Computed values

1. rhombohedral ordered Mg0.5Zn0.5O in R3m: PET-OMat-S (machine-learned potential) average volume per atom 12.3 Å^3/atom
2. CoCr5S8 in I-4m2: DFT-r2SCAN E_form -0.96 eV atom⁻¹
3. trigonal Li2CoRhS4 in P-3m1: DFT-HSE06 calculated direct band gap 2.13 eV
4. rhombohedral ZnTe in R3m: PET-OMAD-S (machine-learned potential) arithmetic mean of the Voigt and Reuss shear moduli 23.47 GPa, Young's modulus E in the Hill approximation 60.73 GPa, E − E_WZ -3.57 meV per atom, ν_VRH 0.294, longitudinal sound speed in the polycrystalline material 3.750 km/s, polycrystalline shear wave velocity 2.025 km/s [measured: ZnTe (F-43m): shear modulus = 23.4 GPa, Young's modulus = 61 GPa (literature aggregate value), Poisson's ratio = 0.3 (isotropic average of measured elastic constants), longitudinal speed of sound = 3.8 km/s (298 K)]
5. rock-salt BaSe in Fm-3m, -2% biaxial strain in the (001) plane: SevenNet-0+D3(BJ) (machine-learned potential) average volume per atom 34.5 Å^3/atom [measured: unstrained BaSe (Fm-3m): volume = 35.94 Å³/atom (diffraction)]
6. triclinic AgIn2Te3I in P1: r²SCAN+rVV10 hole effective mass in the heaviest direction 3.25 m_e, energy separation between the highest and second-highest valence bands at the VBM k-point 0.13 eV, minimum energy separation to the next conduction band for states near the CBM 0.68 eV, smallest separation ΔE_min to the next band for near-edge hole states 0.08 eV, energy of the lowest opposite-spin conduction state above the conduction band minimum 0.00 eV, absolute VBM offset between spin channels 0.00 eV
7. rhombohedral ScBi2FeO6 in R3, +3% biaxial strain in the (0001) plane: DFT-PBE magnetization M 0.50 μ_B/atom
8. tetragonal CeAl4C4 in I4/m: DFT-r2SCAN density ρ 4.44 g/cm3, signed distance to the hull of all other phases (positive above) 19 meV per atom, cohesive energy of the solid 5.72 eV atom⁻¹
9. orthorhombic LuSBr in Pnma: r²SCANh calculated direct band gap 3.62 eV, density ρ 5.64 g/cm3, signed distance to the hull of all other phases (positive above) 91 meV per atom [measured: LuSBr (FeOCl type, Pmmn): density = 5.67 g/cm³ (X-ray density)]
10. hexagonal TiReB in P-62m: DFT-r2SCAN density ρ 11.31 g/cm3, signed distance to the hull of all other phases (positive above) 177 meV per atom, cohesive energy of the solid 6.73 eV atom⁻¹, electronic DOS g(E_F) 0.70 per eV per atom
11. hexagonal PrPdZn4 in P-6m2: DFT-r2SCAN E_form -0.50 eV atom⁻¹
12. rhombohedral TaNbCN in R3m: DFT-PBE mean density of states in a window of roughly ±0.4 eV centred on E_F 0.312 states/eV per atom
13. HfPd2 in I4/mmm: DFT-PBEsol (remark: without LO-TO splitting) highest-frequency Γ mode without LO–TO splitting 193 cm⁻¹
14. hexagonal Sc3Rh3SiP2 in P-62m: DFT-PBEsol average volume per atom 14.9 Å^3/atom
15. orthorhombic FeCrO4 in Cmmm, transition: Néel: PBE force theorem Curie-Weiss temperature Θ_CW from force-theorem exchange parameters -474 K
16. hexagonal ThMn2Fe3 in P6mm: DFT-r2SCAN E_form 0.06 eV atom⁻¹